Calculated properties

formula & symmetry & case & method & remark & result & experimental value \\
\hline
BAl6Sb6As & R3m & - & TASK & doubtful: the gap is so narrow that the bands may be crossed or inverted & calculated direct gap E_g,dir 0.065 eV & - \\
BiLi2RbCl6 & R-3 & - & HSE & - & calculated direct gap E_g,dir 4.832 eV; reciprocal of the direction-averaged inverse hole effective mass 3.760 mₑ & - \\
AlPS3Se & P1 & -0.8% biaxial strain in the (001) plane & GGA-PBEsol & - & calculated direct gap E_g,dir 2.016 eV & - \\
PtAgCsF6 & P312 & on the lattice of RbAgPtF6 & HSE & - & calculated direct gap E_g,dir 4.065 eV & - \\
GaAuTe2 & I-42d & - & r2SCAN+SOC & doubtful: the gap is so narrow that the bands may be crossed or inverted & calculated direct gap E_g,dir 0.041 eV & - \\
ZnS & Cmcm & - & r2SCAN+rVV10 & - & calculated direct gap E_g,dir 2.674 eV & ZnS (β, F-43m): band gap = 3.54 eV (300 K) \\
AuHS & Aem2 & sheet, 3 layers & HSE06+D3 & - & calculated direct gap E_g,dir 3.042 eV & - \\
HgCd4S3Se2 & Imm2 & on the lattice of HgZn4S3Se2 & HSE & - & calculated direct gap E_g,dir 1.853 eV & - \\
In2KCsF6 & R3 & +1.6% biaxial strain in the (10-10) plane & HSE & - & calculated direct gap E_g,dir 4.391 eV & - \\
TaCuAgLiTe4 & P222 & - & HSE & - & calculated direct gap E_g,dir 1.970 eV & - \\
spinel Ge3N4 & - & at 5 GPa & HSE & - & calculated direct gap E_g,dir 3.575 eV & - \\
Rb2Ge2Se5 & P2_1/c & - & HSE & - & calculated direct gap E_g,dir 2.925 eV & - \\
CsRbCa2Sb2 & P4mm & on the lattice of CsRbCa2Bi2 & HSE & - & calculated direct gap E_g,dir 2.091 eV; reciprocal of the direction-averaged inverse hole effective mass 2.130 mₑ & - \\
ordered AlP0.5As0.5 & P-4m2 & at 4 GPa & GGA-PBEsol & - & calculated direct gap E_g,dir 1.243 eV & - \\
K2GeCl6 & I4/m & - & evGW@r2SCAN & - & calculated direct gap E_g,dir 5.689 eV & - \\
ordered Hg0.5Zn0.5S & Pna2_1 & - & GGA-PBEsol & - & calculated direct gap E_g,dir 0.648 eV & - \\
ScNaTe2 & P6_3/mmc & - & BEEF-vdW & - & calculated direct gap E_g,dir 1.234 eV & - \\
InLi2BS4 & I-4 & - & HSE & - & calculated direct gap E_g,dir 4.189 eV & - \\
half-Heusler SnPtZr & - & -1.5% uniaxial strain along [001] & DSH & - & calculated direct gap E_g,dir 1.733 eV & - \\
ordered PdSe0.5S1.5 & P2_1 & -0.8% biaxial strain in the (001) plane & HSE & - & calculated direct gap E_g,dir 1.693 eV & - \\
InB3P2As2 & Amm2 & - & HSE & doubtful & calculated direct gap E_g,dir 0.532 eV & - \\
3C-AlN & - & -1% uniaxial strain along [111] & HSE & - & calculated direct gap E_g,dir 5.569 eV & AlN (F-43m): smallest direct gap = 5.93 eV (film, spectroscopic ellipsometry) \\
SnGaBaH & P3m1 & - & HISS+SOC & - & calculated direct gap E_g,dir 0.927 eV & - \\
MgRb4P2 & R-3m & on the lattice of Rb4CdP2 & HSE & - & calculated direct gap E_g,dir 1.208 eV & - \\